Calculated properties

| crystal | space group | theory | result | measured |
|---|---|---|---|---|
| Ba7Hf(BO3)6 | R-3 | HSE06 hybrid DFT | clamped-ion dielectric permittivity ε(∞) 3.00; RI 1.73; birefringence δ 0.011; R (below Eg) 0.072; optical polarizability 46.1 Å³ per formula unit | - |
| MoTe2 | P-6m2 | HSE06 hybrid DFT | clamped-ion dielectric permittivity ε(∞) 13.9; RI 3.73; birefringence δ 1.593; R (below Eg) 0.333; optical polarizability 15.4 Å³ per formula unit | MoTe2 (2H, P63/mmc): electronic permittivity = 20.3 (in the basal plane, infrared reflectivity), refractive index = 3.3 (at 1550 nm, along c, spectroscopic ellipsometry); MoTe2 (P63/mmc): size of the birefringence = 1.54 (roughly, negative, for light of 1,550 nm, by spectroscopic ellipsometry, on exfoliated multilayer flakes) |
| Ag3BiS3 | R3c | HSE06 hybrid DFT | clamped-ion dielectric permittivity ε(∞) 7.72; RI 2.78; birefringence δ 0.102; R (below Eg) 0.221; optical polarizability 26.4 Å³ per formula unit | - |
| bonshtedtite (sodium iron carbonophosphate) | - | HSE06 hybrid DFT | clamped-ion dielectric permittivity ε(∞) 2.48; RI 1.57; birefringence δ 0.053; R (below Eg) 0.050; optical polarizability 11.9 Å³ per formula unit | - |
| Li4WO5 | P-1 | r2SCAN meta-GGA | clamped-ion dielectric permittivity ε(∞) 3.69; ionic permittivity 15.0; RI 1.92; birefringence δ 0.101; R (below Eg) 0.100; optical polarizability 9.99 Å³ per formula unit | - |
| Mg3IrO6 | R-3 | r2SCAN and HSE06 | clamped-ion dielectric permittivity ε(∞) 5.08; ionic permittivity 10.1; RI 2.25; birefringence δ 0.074; R (below Eg) 0.149; optical polarizability 14.9 Å³ per formula unit | - |
| YAB (YAB) | - | r2SCAN meta-GGA | clamped-ion dielectric permittivity ε(∞) 3.08; ionic permittivity 7.11; RI 1.76; birefringence δ 0.074; R (below Eg) 0.075; optical polarizability 17.6 Å³ per formula unit | refractive index = 1.7553 (at 1064 nm, in the basal plane), size of the birefringence = 0.068 (single crystal, at 1064 nm) |
| K2AgAs | Cmcm | r2SCAN and r2SCAN+rVV10 | clamped-ion dielectric permittivity ε(∞) 6.26; ionic permittivity 4.00; RI 2.50; birefringence δ 0.571; R (below Eg) 0.184; optical polarizability 17.6 Å³ per formula unit | - |
| SrTe2F10 | C2/c | HSE06 hybrid DFT | clamped-ion dielectric permittivity ε(∞) 2.52; RI 1.59; birefringence δ 0.077; R (below Eg) 0.052; optical polarizability 14.4 Å³ per formula unit | - |
| Y6WO12 | R-3 | r2SCAN meta-GGA | clamped-ion dielectric permittivity ε(∞) 4.21; min ω_opt(Γ) 113 1/cm; max. Gamma-point phonon frequency (incl. LO/TO splitting) 796 1/cm | - |
| Zn2InGaO5 | P63/mmc | r2SCAN meta-GGA | clamped-ion dielectric permittivity ε(∞) 4.07; ionic permittivity 6.25; RI 2.02; birefringence δ 0.004; R (below Eg) 0.114; optical polarizability 12.7 Å³ per formula unit | - |
| BaY2ZnO5 | Pnma | DFT-LDA | clamped-ion dielectric permittivity ε(∞) 4.61 | - |
| InSnF7 | P21/c | HSE06 hybrid DFT | clamped-ion dielectric permittivity ε(∞) 2.25; RI 1.50; birefringence δ 0.008; R (below Eg) 0.040; optical polarizability 8.42 Å³ per formula unit | - |
| BaAgPdF6 | P1 | HSE06 hybrid DFT | clamped-ion dielectric permittivity ε(∞) 3.04; RI 1.74; birefringence δ 0.083; R (below Eg) 0.073; optical polarizability 12.4 Å³ per formula unit | - |
| Nb2Ru3Si2 | R3m | HSE06 hybrid DFT | clamped-ion dielectric permittivity ε(∞) 22.2; RI 4.71; birefringence δ 0.113; R (below Eg) 0.422; optical polarizability 22.4 Å³ per formula unit | - |
| ScInS3 | I41/amd | r2SCAN meta-GGA | clamped-ion dielectric permittivity ε(∞) 6.30; min ω_opt(Γ) 41 1/cm; max. Gamma-point phonon frequency (incl. LO/TO splitting) 386 1/cm; mean infrared-active phonon frequency 185 1/cm | - |
| RuPS | P21/c | HSE06 hybrid DFT | clamped-ion dielectric permittivity ε(∞) 14.9; RI 3.86; birefringence δ 0.225; R (below Eg) 0.346; optical polarizability 8.85 Å³ per formula unit | - |
| rhombohedral bismuth ferrite | R3c | PBEsol+U | clamped-ion dielectric permittivity ε(∞) 8.37; ionic permittivity 36.4; RI 2.89; birefringence δ 0.187; R (below Eg) 0.236; optical polarizability 10.5 Å³ per formula unit | size of the birefringence = 0.34 (at 550 nm, optically negative, 297 K, retardation measured on an oblique cut); BiFeO3 (R3c): refractive index = 2.6 (film, at 635 nm, transmission) |
| AgZnIrF6 | P-31c | HSE06 hybrid DFT | clamped-ion dielectric permittivity ε(∞) 2.53; RI 1.59; birefringence δ 0.072; R (below Eg) 0.052; optical polarizability 10.4 Å³ per formula unit | - |
| Ca6GeO8 | Fm-3m | r2SCANh | clamped-ion dielectric permittivity ε(∞) 3.22; min ω_opt(Γ) 137 1/cm; max. Gamma-point phonon frequency (incl. LO/TO splitting) 610 1/cm | - |
| Cs3Mo2Br9 | P63/mmc | HSE06 hybrid DFT | clamped-ion dielectric permittivity ε(∞) 3.44; RI 1.85; birefringence δ 0.074; R (below Eg) 0.090; optical polarizability 50.2 Å³ per formula unit | - |
| La3MgAlSe7 | P63 | r2SCAN and r2SCAN+rVV10 | clamped-ion dielectric permittivity ε(∞) 7.02; ionic permittivity 9.68; RI 2.65; birefringence δ 0.022; R (below Eg) 0.204; optical polarizability 49.4 Å³ per formula unit | - |
| Ca5NbN5 | Cm | HSE06 hybrid DFT | clamped-ion dielectric permittivity ε(∞) 5.35; RI 2.31; birefringence δ 0.111; R (below Eg) 0.157; optical polarizability 25.3 Å³ per formula unit | - |
| NiVO3 | P-1 | r2SCAN+U and HSE06 | clamped-ion dielectric permittivity ε(∞) 5.72; ionic permittivity 11.5; RI 2.39; birefringence δ 0.249; R (below Eg) 0.168; optical polarizability 7.17 Å³ per formula unit | - |